With r²SCAN with HSE06 band edges, we obtain for a Mn substitutional on Ca (Mn(Ca)) in Ca(OH)Cl (P6_3mc) (optimal growth conditions for forming the defect) a formation energy with Fermi level at valence band top (charge +2) of -3.14 eV, a formation energy with Fermi level at valence band top (charge +1) of -1.96 eV, a formation energy with Fermi level at valence band top (charge -1) of 6.88 eV, a formation energy with Fermi level at valence band top (charge -2) of 13.37 eV and a formation energy with Fermi level at valence band top (charge -3) of 19.52 eV.
Calculations on Pd12InBi3 (P4/mmm) with r²SCAN yield a resistivity times mean free path along worst axis of 35.5 ×10⁻¹⁶ Ω m².
Calculations on Ba2SiS4 (P21/m) (on the lattice of Sr2SiS4) with DSH yield a calculated smallest direct gap of 4.660 eV.
Calculations on CsPb2PdBr8 (P-1) with r²SCAN+rVV10 yield a mean Bader charge (Cs) of 0.86 e, a mean Bader charge (Pb) of 1.22 e, a mean Bader charge (Pd) of 0.66 e and a mean Bader charge (Br) of -0.49 e.
Calculations on CuCoBrCl3 (P1) with HSE yield a sizes of the largest moments within atomic spheres (Co) of 2.62 μB, a sizes of the largest moments within atomic spheres (Cu) of 0.65 μB, a sizes of the largest moments within atomic spheres (Br) of 0.12 μB and a sizes of the largest moments within atomic spheres (Cl) of 0.11 μB.
With BLYP, we obtain for Sc2AgGa3 (Pmm2) (at 4 GPa) a density of states within about 0.2 eV of the Fermi level of 0.593 states/eV per atom.
Calculations on Hf2ZrSe (Cmcm) with r²SCAN yield a colour CIELAB (L*) of 79, a colour CIELAB (a*) of 0.00, a colour CIELAB (b*) of 6 and a colour CIELAB (C*) of 6.
With r²SCAN, we obtain for Pd3SnSb (Cm) a states at the Fermi level per eV per atom of its element (Pd 4d) of 0.23, a states at the Fermi level per eV per atom of its element (Sn 5s) of 0.068, a states at the Fermi level per eV per atom of its element (Sn 5p) of 0.37, a states at the Fermi level per eV per atom of its element (Sb 5s) of 0.074 and a states at the Fermi level per eV per atom of its element (Sb 5p) of 0.45.
Calculations on Cr2InAs3 (Pmm2) with r²SCAN+rVV10 yield a net moment of 0.00 μB per atom.
With r²SCAN, we obtain for Zr6Rh5Ir (Immm) an energy of formation of -0.82 eV per atom.
Calculations on ordered Sn0.375Ge0.625 (P-4m2) ((110) biaxial strain, ε = -0.75%) with PET-MAD-S 1.6 (machine-learned potential) yield a lowest optical phonon at the zone centre (negative if imaginary) of 45.53 cm⁻¹.
With r²SCAN+rVV10, we obtain for the Cu2CdSnTe4(001)/As2Te3(201) interface a work of separation of 0.27 J/m², a shortest distance across of 2.59 Å and an interface dipole of 0.34 eV.
Experimentally, unstrained NbIr3 (Pm-3m) has a volume of 14.75 Å³/atom (diffraction). With r²SCAN, we obtain for NbIr3 (Pm-3m) (uniaxial strain ε = +1% along [110]) a volume of 14.9 Å³ per atom.
With r²SCAN+rVV10, we obtain for the VIr3(100)/SrO(100) interface a shortest distance across of 2.11 Å and an interface dipole of 4.71 eV.
With r²SCAN with HSE06 band edges, we obtain for a C substitutional on O (C(O)) in CaS3O10 (P2_1/c) (at (0.18, 0.65, 0.35) on a 4e lattice site) (remark: further charges may be stable) a transition level above valence band (+2/+1) of 0.83 eV, a transition level below conduction band (+2/+1) of 6.44 eV, a transition level above valence band (+1/0) of 2.75 eV and a transition level below conduction band (+1/0) of 4.53 eV.
Calculations on PuO2Cl2 (Pnma) with r²SCAN+U yield a net moment of 0.40 μB per atom.
With r²SCAN, we obtain for LiSbO3 (Pnna) (at 300 K) a median free path (heat carriers) of 31 nm, a median speed (heat carriers) of 3.3 km/s and a median lifetime (heat carriers) of 8.0 ps.
With r²SCAN, we obtain for Ta8Nb2Al (P-1) an interband ε2 (3 eV) of 15 and an interband ε2 (5 eV) of 15.
Calculations on ScMn6Sn2Ge4 (P6/mmm) with r²SCAN yield a states at the Fermi level of 0.37 per eV per atom.
With r²SCAN+rVV10, we obtain for Cs2GeP2 (Ibam) a band centre from the valence band top (filled shells, P 3p) of -1.93 eV.
Calculations on ErMn2O5 (Pbam) with r²SCAN+U yield a largest spin moment within a sphere without 4f moments of 3.27 μB and a best other order less best altermagnet of -5.3 meV per magnetic atom.
Calculations on the (100) surface of Y5Ru2O12 (C2/m) (ending in Y over Y and 2 O, from the bulk band edges) with HSE yield a surface electron affinity of 1.97 eV.
With r²SCAN, we obtain for Y3Cu4Ge4 (Immm) a field gradient Vzz (Cu) of -1.75 ×10²¹ V/m², a field gradient's asymmetry (Cu) of 0.67, a quadrupole coupling size (Cu) of 9.33 MHz and a highest NQR line (Cu) of 5.01 MHz.
Calculations on CuGeAsS (R3m) with PET-MAD-S 1.6 (machine-learned potential) yield an energy of formation of -0.27 eV per atom.